{"compound": "trigonal Rb₂Mg₄P₃", "space_group": "P3̄m1, #164", "method": "r²SCAN", "highest vibration at Γ, without the longitudinal shift [cm⁻¹]": 376, "lowest optical vibration [cm⁻¹]": 38, "frequency of Rb in step with its own copies [cm⁻¹]": 59}
{"compound": "CsBrF", "space_group": "I4/mmm", "method": "r2SCAN+rVV10", "highest vibration at Γ, without the longitudinal shift [cm⁻¹]": 279, "strongest Raman line between 120 and 400 cm⁻¹ [cm⁻¹]": 236, "scattering efficiency of the strongest Raman line between 120 and 400 cm⁻¹ [10⁻⁹ per cm and steradian]": 815.3, "scattering efficiency of all the Raman lines between 120 and 400 cm⁻¹, longitudinal ones aside [10⁻⁹ per cm and steradian]": 988.1, "share of the strongest Raman line between 120 and 400 cm⁻¹ in the spectrum's area [%]": 68}
{"compound": "orthorhombic CdVO₃Cl", "space_group": "Pnma, #62", "method": "r²SCAN", "highest vibration at Γ, without the longitudinal shift [cm⁻¹]": 1044, "strongest Raman line between 120 and 400 cm⁻¹ [cm⁻¹]": 164, "scattering efficiency of the strongest Raman line between 120 and 400 cm⁻¹ [10⁻⁹ per cm and steradian]": 576.6, "scattering efficiency of all the Raman lines between 120 and 400 cm⁻¹, longitudinal ones aside [10⁻⁹ per cm and steradian]": 1332.1, "share of the strongest Raman line between 120 and 400 cm⁻¹ in the spectrum's area [%]": 22}
{"compound": "monoclinic lithium rhenate(VII) (LiReO₄)", "space_group": "P2/c, #13", "method": "r2SCAN+rVV10", "highest vibration at Γ, without the longitudinal shift [cm⁻¹]": 986, "strongest Raman line between 700 and 1400 cm⁻¹ [cm⁻¹]": 986, "scattering efficiency of the strongest Raman line between 700 and 1400 cm⁻¹ [10⁻⁹ per cm and steradian]": 754.0, "scattering efficiency of all the Raman lines between 700 and 1400 cm⁻¹, longitudinal ones aside [10⁻⁹ per cm and steradian]": 1335.6, "share of the strongest Raman line between 700 and 1400 cm⁻¹ in the spectrum's area [%]": 24}
{"compound": "Li3YBi2", "space_group": "P-3m1", "method": "r²SCAN", "highest vibration at Γ, without the longitudinal shift [cm⁻¹]": 370}
{"compound": "tetragonal BaTl₄", "space_group": "I4/mmm, #139", "method": "r²SCAN", "highest vibration at Γ, without the longitudinal shift [cm⁻¹]": 107, "lowest optical vibration [cm⁻¹]": -12}
{"compound": "orthorhombic Li₄RuRhSi₃", "space_group": "Imm2, #44", "method": "r²SCAN", "highest vibration at Γ, without the longitudinal shift [cm⁻¹]": 442, "lowest optical vibration [cm⁻¹]": 111, "root-mean-square frequency of the vibrations [cm⁻¹]": 306}
{"compound": "WO2Cl2", "space_group": "Pmc21", "method": "r2SCAN+rVV10", "highest vibration at Γ, without the longitudinal shift [cm⁻¹]": 1002, "strongest Raman line between 120 and 400 cm⁻¹ [cm⁻¹]": 146, "scattering efficiency of the strongest Raman line between 120 and 400 cm⁻¹ [10⁻⁹ per cm and steradian]": 691.4, "scattering efficiency of all the Raman lines between 120 and 400 cm⁻¹, longitudinal ones aside [10⁻⁹ per cm and steradian]": 2679.7, "share of the strongest Raman line between 120 and 400 cm⁻¹ in the spectrum's area [%]": 12}
{"compound": "tetragonal Lu₆YOs₃", "space_group": "P4/mmm, #123", "method": "r²SCAN", "highest vibration at Γ, without the longitudinal shift [cm⁻¹]": 159, "lowest optical vibration [cm⁻¹]": 23, "frequency of Y in step with its own copies [cm⁻¹]": 77}
{"compound": "tetragonal Rb₂CoH₅", "space_group": "P4/mmm, #123", "method": "r²SCAN", "highest vibration at Γ, without the longitudinal shift [cm⁻¹]": 1772, "frequency of the strongest infrared line [cm⁻¹]": 700, "share of the strongest infrared line in the strength of all [%]": 54, "strength of the strongest infrared line [km/mol per formula unit]": 7033, "strength per volume of all the infrared lines [km/mol per Å³]": 101.30}
{"compound": "rhombohedral LiTl₂ScCl₆", "space_group": "R3̄, #148", "method": "r²SCAN", "highest vibration at Γ, without the longitudinal shift [cm⁻¹]": 307}
{"compound": "monoclinic K₃Na₃(NO₂)Br₅", "space_group": "Cm, #8", "method": "r²SCAN", "highest vibration at Γ, without the longitudinal shift [cm⁻¹]": 1356, "frequency of the strongest infrared line [cm⁻¹]": 1276, "share of the strongest infrared line in the strength of all [%]": 48, "strength of the strongest infrared line [km/mol per formula unit]": 1055, "strength per volume of all the infrared lines [km/mol per Å³]": 5.86}
{"compound": "rhombohedral Li₃TlSi", "space_group": "R3m, #160", "method": "r²SCAN", "highest vibration at Γ, without the longitudinal shift [cm⁻¹]": 390, "lowest optical vibration [cm⁻¹]": 131, "root-mean-square frequency of the vibrations [cm⁻¹]": 236}
{"compound": "monoclinic silicon(IV) sulfide (SiS₂)", "space_group": "P2₁/c, #14", "method": "r2SCAN+rVV10", "highest vibration at Γ, without the longitudinal shift [cm⁻¹]": 603, "strongest Raman line between 120 and 400 cm⁻¹ [cm⁻¹]": 148, "scattering efficiency of the strongest Raman line between 120 and 400 cm⁻¹ [10⁻⁹ per cm and steradian]": 204.8, "scattering efficiency of all the Raman lines between 120 and 400 cm⁻¹, longitudinal ones aside [10⁻⁹ per cm and steradian]": 691.6, "share of the strongest Raman line between 120 and 400 cm⁻¹ in the spectrum's area [%]": 12, "experiment": "SiS2 (bulk chain structure of edge-sharing tetrahedra, Ibam): highest zone-centre phonon 630 cm⁻¹ (Raman)"}
{"compound": "monoclinic NaLuHg₂O₄", "space_group": "P2/c, #13", "method": "r²SCAN", "highest vibration at Γ, without the longitudinal shift [cm⁻¹]": 705, "frequency of the strongest Raman line [cm⁻¹]": 705, "scattering efficiency of the strongest Raman line above 50 cm⁻¹ [10⁻⁹ per cm and steradian]": 1210.9, "scattering efficiency of all the Raman lines above 50 cm⁻¹, longitudinal ones aside [10⁻⁹ per cm and steradian]": 2026.0, "share of the strongest Raman line in the area of all above 50 cm⁻¹, longitudinal ones aside [%]": 60}
{"compound": "K2SnCl2F4", "space_group": "I4/mmm", "method": "r²SCAN", "highest vibration at Γ, without the longitudinal shift [cm⁻¹]": 535, "strongest Raman line between 120 and 400 cm⁻¹ [cm⁻¹]": 272, "scattering efficiency of the strongest Raman line between 120 and 400 cm⁻¹ [10⁻⁹ per cm and steradian]": 53.0, "scattering efficiency of all the Raman lines between 120 and 400 cm⁻¹, longitudinal ones aside [10⁻⁹ per cm and steradian]": 72.1, "share of the strongest Raman line between 120 and 400 cm⁻¹ in the spectrum's area [%]": 32}
{"compound": "SrRh4P3", "space_group": "P4/mmm", "method": "r²SCAN", "highest vibration at Γ, without the longitudinal shift [cm⁻¹]": 395, "lowest optical vibration [cm⁻¹]": 70, "frequency of Sr in step with its own copies [cm⁻¹]": 95}
{"compound": "epsilon-tantalum mononitride", "space_group": "P6̄2m, #189", "method": "r²SCAN", "highest vibration at Γ, without the longitudinal shift [cm⁻¹]": 697, "lowest optical vibration [cm⁻¹]": 150, "root-mean-square frequency of the vibrations [cm⁻¹]": 452}
{"compound": "monoclinic Li₂PdO₃", "space_group": "C2/m, #12", "method": "r²SCAN", "highest vibration at Γ, without the longitudinal shift [cm⁻¹]": 587, "lowest optical vibration [cm⁻¹]": 186, "root-mean-square frequency of the vibrations [cm⁻¹]": 399}
{"compound": "Al4Te3SBr4", "space_group": "P1", "method": "r2SCAN+rVV10", "highest vibration at Γ, without the longitudinal shift [cm⁻¹]": 430, "strongest Raman line between 120 and 400 cm⁻¹ [cm⁻¹]": 124, "scattering efficiency of the strongest Raman line between 120 and 400 cm⁻¹ [10⁻⁹ per cm and steradian]": 427.6, "scattering efficiency of all the Raman lines between 120 and 400 cm⁻¹, longitudinal ones aside [10⁻⁹ per cm and steradian]": 956.6, "share of the strongest Raman line between 120 and 400 cm⁻¹ in the spectrum's area [%]": 26}
{"compound": "monoclinic Hg₄B₄O₈·H₂O", "space_group": "C2, #5", "method": "r²SCAN", "highest vibration at Γ, without the longitudinal shift [cm⁻¹]": 3441, "scattering efficiency of the strongest Raman line between 120 and 400 cm⁻¹ [10⁻⁹ per cm and steradian]": 129.9, "scattering efficiency of all the Raman lines between 120 and 400 cm⁻¹, longitudinal ones aside [10⁻⁹ per cm and steradian]": 398.0, "share of the strongest Raman line between 120 and 400 cm⁻¹ in the spectrum's area [%]": 8}
{"compound": "tetragonal Li₂CaIr₂", "space_group": "I4/mmm, #139", "method": "r²SCAN", "highest vibration at Γ, without the longitudinal shift [cm⁻¹]": 476, "lowest optical vibration [cm⁻¹]": -60}
{"compound": "tetragonal LaZnIn₃", "space_group": "I4mm, #107", "method": "r²SCAN", "highest vibration at Γ, without the longitudinal shift [cm⁻¹]": 215, "lowest optical vibration [cm⁻¹]": 12, "frequency of La in step with its own copies [cm⁻¹]": 71}
{"compound": "tetragonal LiTi₂Al₅", "space_group": "P4/mmm, #123", "method": "r²SCAN", "highest vibration at Γ, without the longitudinal shift [cm⁻¹]": 461, "lowest optical vibration [cm⁻¹]": 202, "root-mean-square frequency of the vibrations [cm⁻¹]": 294}